Formula	Symmetry	Case	Theory	Remark	Result	experimental value
InIrMg	P42/mmc	-	r²SCAN	-	B0 112 GPa	-
antiperovskite AlY3C	-	n-type conduction	r²SCAN with spin–orbit coupling	The undoped crystal's own electrons and holes change the coefficient by 10 μV/K or more up to 10²⁰ per cm³ at 300 K, up to 10²⁰ at 600 K and up to 10²¹ at 900 K, and the second set's often at heavier doping and lower temperature too. Those values hang on the overlap, and on giving electrons and holes the same relaxation time. r2SCAN can close a real gap. HSE06 gives these bands no gap	Seebeck coefficient α for a doping density of 1e+18/cm³ at 900 K -22 uV/K; Seebeck coefficient α for a doping density of 1e+19/cm³ at 900 K -24 uV/K; Seebeck coefficient α for a doping density of 1e+20/cm³ at 900 K -37 uV/K; Seebeck coefficient α for a doping density of 1e+21/cm³ at 900 K -84 uV/K	-
C2H9N4NaO3S	P-1	-	r²SCAN+rVV10	-	density of states effective mass for electrons 8.2 m₀; effective density of states at the conduction band edge at 300 K 5.9e+20 cm^-3; energy separation to the next conduction band 0.25 eV; effective mass of holes 6.5 m₀; mdh* 13 m₀; effective density of states at the valence band edge at 300 K 1.2e+21 cm^-3	-
Ba7HfB6O18	R-3	-	r²SCAN	-	elastic stiffness constant C11 89.6 GPa; elastic stiffness constant C12 29.9 GPa; elastic stiffness constant C13 47.0 GPa; elastic stiffness constant C33 128 GPa; elastic stiffness constant C44 31.7 GPa; elastic stiffness constant C14 -2.6 GPa	-
CuCsS	Pnma	-	r²SCAN+rVV10	-	me* 0.37 m₀	-
Al3Sc(111) on top of ReB2(10−10)	-	-	r²SCAN+rVV10	-	interlayer distance at the interface 1.92 Å	-
Ba2TiS4	P21/m	F on S's site, site 4f at -0.01 0.01 0.72	r²SCAN+rVV10 with HSE06 band edges	further charges may be stable	number of unpaired spins in charge state +1 0.00; number of unpaired spins in charge state 0 1	-
vacancy-ordered double perovskite TiRb2I6	-	-	r²SCAN+rVV10	-	nearest-neighbour Ti–I distance 2.75 Å; nearest-neighbour Rb–I distance 3.99 Å	-
Zn2Au3Ca2	C2/m	-	r²SCAN	-	E_f -0.62 eV/atom	-
wurtzite GaN	P63mc	In on Ga's site next to Sc on Ga's site	HSE	-	Eb for EF at the VBM (positive = bound) 0.00 eV; Eb for EF at midgap (positive = bound) 0.00 eV; Eb for EF at the CBM (positive = bound) 0.00 eV; Eb for neutral pair from neutral constituents (positive = bound) 0.00 eV	-
Cd4Te2SeS	I-42m	Sm atom occupying a Cd lattice site (SmCd), defect formation energy minimized over growth conditions	r²SCAN+rVV10 with HSE06 band edges	-	formation energy at the VBM for charge state +1 0.52 eV; formation energy at the VBM for charge state 0 1.88 eV	-
Pa3Tl4SbO12	Im-3m	-	r²SCAN	-	average partial charge on thallium by Bader partitioning 0.75 e; average partial charge on protactinium by Bader partitioning 2.98 e; average partial charge on antimony by Bader partitioning 2.99 e; average partial charge on oxygen by Bader partitioning -1.24 e	-
WInLaO6	P-31c	n-type conduction	r²SCAN with spin–orbit coupling	-	Seebeck coefficient α for a doping density of 1e+18/cm³ at 300 K -495 uV/K; Seebeck coefficient α for a doping density of 1e+19/cm³ at 300 K -300 uV/K; Seebeck coefficient α for a doping density of 1e+20/cm³ at 300 K -127 uV/K; Seebeck coefficient α for a doping density of 1e+21/cm³ at 300 K -51 uV/K	-
C12H15Cl3	P-1	-	r²SCAN with spin–orbit coupling	-	valence-band spin-splitting energy 0.00 meV; linear-in-k valence-band spin-splitting parameter 0.00 eV Å; energy separation of the spin-split conduction bands 0.00 meV; conduction-band spin-splitting coefficient α 0.00 eV Å	-
hexagonal InSc3	-	-	HSE06+D3	-	net spin moment 0.46 Bohr magnetons per atom	saturation moment per atom 0.045 μB (hexagonal)
C16H17F3N2O2	P-1	-	r²SCAN+rVV10	-	mean atomic volume 9.0 A^3/atom	-
RbCsBr2I4	R-3m	-	r²SCAN	-	B0 9 GPa	-
PbTa2O6	Pnma	-	r²SCAN	-	density ρ 9.15 g/cm3; energy above the lowest-energy combination of other phases 0 meV atom⁻¹; crystal binding energy relative to isolated atoms 6.74 eV/atom	-
Au2Ca	P63/mmc	-	r²SCAN	-	spectral width of the hyperbolic regime 0.00 eV; absorptive part ε2 of the interband dielectric function averaged from 800 to 2500 nm 10	-
Cr2MoB4	Immm	-	r²SCAN	-	E_f -0.41 eV/atom	-
PtNi	P2/m	uniaxial strain ε = +1% along [001]	vdW-DF2	-	density of states within about 0.4 eV of the Fermi energy 1.503 states/eV per atom; spin polarization near the Fermi level -32.85 %; largest on-site spin moment 0.659 μB	unstrained Ni0.5Pt0.5 (alloy, Fm-3m): ordered moment 0.28 μB (for Ni, magnetic diffuse neutron scattering)
Sn2Pd	Fm-3m	uniaxial strain ε = +3% along [001]	GGA-PBEsol	without LO-TO splitting	highest Γ-point phonon frequency 142 cm^-1	-
HfS2(0001)/Mg2Ge(110) stack	-	-	r²SCAN+rVV10 with HSE06 band edges	-	hole barrier from the film into the substrate -1.60 eV; electron barrier from the substrate into the film -0.17 eV	-
PbS2	P63mc	-	optB86b-vdW	-	E_f -0.03 eV/atom	-